Simulation summary

At the r2SCAN+rVV10 level, BaNaP (space group P4/nmm) shows a density of 3.78 g/cm³, an energy above competing phases of 22 meV/atom and a cohesive energy of 3.27 eV/atom.

At the HSE06 level, CuIn2Si2As5 (space group P1) shows a computed least direct gap of 1.05 eV and a density of 5.12 g/cm³.

At the LAK level, ZnBa₂P₂ (space group Ibam) shows a formation energy of -1.07 eV/atom.

At the PBEsol level, zinc-blende BeSe shows a bulk modulus of 79 GPa. In experiments on it, the bulk modulus is 92.2 GPa (zinc blende (B3), powder, 300 K).

According to PBE, eitelite MgNa₂C₂O₆ (P = 5 GPa) (remark: doubtful) has a hole mass (harmonic mean over directions) of 6.220 m_e.

According to optB88-vdW, beta′-AgMg has a density of states within about 0.2 eV of the Fermi level of 0.282 states/eV per atom, a mean Fermi velocity of 12.89 10⁵ m/s, a Drude plasma energy (mean over directions) of 8.554 eV and a resistivity times mean free path, ρλ (mean over directions) of 9.148 10⁻¹⁶ Ω m².

According to r2SCAN+rVV10, PtY₄Te₃ (space group Pm3̄m) has a width of the hyperbolic range of photon energy of 0.00 eV, a chroma C* of 30, a lightness L* of 52, a redness a* of 15, a yellowness b* of -25 and a least plasma energy over polarisations of 3.42 eV.

At the r2SCAN+rVV10 level, BeCsBr₃ (space group Immm) shows a density of 3.97 g/cm³, an energy above competing phases of -4 meV/atom and a cohesive energy of 3.40 eV/atom.

According to PBE, Bi₂Sr₂O₂Se₃ (space group C2/m) has a density of 6.27 g/cm³, an energy above competing phases of -54 meV/atom and a cohesive energy of 4.01 eV/atom.

At the phonons alone in r2SCAN, at 300 K level, L12 InMg₃ (space group Pm3̄m) shows a mean free path of electrons at 300 K in r2SCAN of 16.6 nm.

According to PBEsol, sulvanite NbCu₃Se₄ (space group P4̄3m) has a density of 5.683 g/cm³, a mean distance to the nearest neighbour of 2.432 Å, a lattice constant a of 5.595 Å and a mean distance from the Se site to its 4 nearest neighbours of 2.434 Å. Experimentally, NbCu3Se4 (P-43m) has a = 5.655 Å (powder XRD).

At the r2SCAN level, FeCrYSi₂ (space group I4̄m2) shows a volume of 15.9 Å³/atom.

At the r2SCAN+rVV10 level, ordered CsBr₂.₂₅Cl₀.₇₅ (space group Pmn2₁) shows a density of 3.91 g/cm³, an energy above competing phases of 0 meV/atom and a cohesive energy of 2.47 eV/atom.

According to PBE0@PBE, BeTe (space group F-43m) (at 6 GPa) has a computed smallest direct gap of 5.022 eV. Measurements on BeTe (F-43m) at ambient pressure find a smallest direct gap of 4.1 eV (298 K).

At the PBE level, α-Li₃Sb shows a mean electron effective mass of 0.29 m_e.

At the LDA level, Cu₃SbTe₄ (space group P4̄3m) shows a formation energy of 0.05 eV/atom.

According to r2SCAN, BeNiSi (space group Pnma) (treated as non-magnetic) has a density of 5.24 g/cm³, a cohesive energy of 4.66 eV/atom and a states at Fermi level of 0.137 per eV per atom.

At the r2SCAN level, V₂NaRbO₆ (space group P1̄) shows a volume of 17.8 Å³/atom.

According to PBE, the (10-10) surface of Mg5Ge (space group R32) (4.7 Å film) has a density of states within about 0.2 eV of the Fermi level of 0.546 states/eV per atom.

According to r2SCAN+rVV10, YAsTe (space group Pnma) has a volume of 25.1 Å³/atom.

According to PBE, rhombohedral KNbO3 (space group R3m) (-2.25% biaxial strain in the (0001) plane) has a mean electron effective mass of 0.63 m_e.

At the r2SCAN+D4 level, VHgO₃ (space group P1̄) shows a volume of 14.3 Å³/atom.

According to r2SCAN, Ga (space group Cmce) (at 5 GPa) has a lowest optical phonon at the zone centre (negative if imaginary) of 77.13 cm⁻¹.

According to HSE06, AcTlSe₂ (space group R3̄m) has a computed least direct gap of 2.46 eV.

At the LDA level, the (010) surface of Ta2O5 (space group Pmmn) (6.5 Å film) shows a computed smallest direct gap of 2.804 eV. Measurements on bulk Ta2O5 (Amm2) find a band gap of 4.0 eV (powder, diffuse reflectance).

At the PBE level, Al₂InSc₃N₆ (space group P3m1) shows a mean electron effective mass of 0.42 m_e.

According to MACE-MPA-0 (machine-learned potential), VWC₂ (space group R3m) has a bulk modulus of 196 GPa.

According to AM05, D022 TiAl3 (space group I4/mmm) has a density of states within about 0.2 eV of the Fermi level of 0.432 states/eV per atom and a mean Fermi velocity of 4.680 10⁵ m/s.

According to HSE06, Mo₃Se₂I₂ (space group P1) has a computed band gap of 1.89 eV.

According to the learned potential PET-OMATPES, at its own relaxed structure and not DFT's, BeCoTh (space group P6̄2m) has a volume in a learned potential, at its own relaxed structure of 16.77 Å³ per atom, a formation energy in a learned potential, at its own relaxed structures of -0.090 eV per atom and an energy above rivals in a learned potential, at its own relaxed structures of 118 meV per atom.

According to r2SCAN, AlCuTi (space group P6₃/mmc) has a largest atomic moment of 0.51 μB, a magnetisation of 0.00 T, a size of the spin polarisation at Fermi level of 0.0 % and a lead of parallel spins over the best other order of -5 meV per magnetic atom.

At the r2SCAN level, Cd₃Li₂ (space group P4/mbm) shows a share of sunlight that a flat surface absorbs of 19 %, a plasmonic quality −ε1/ε2 at 300 nm of 2.68, a reflectance at 300 nm of 78 %, a transmittance of daylight through a film 10 nm thick of 24 % and a contrast of the reflectance between polarisations at 300 nm of 2 points.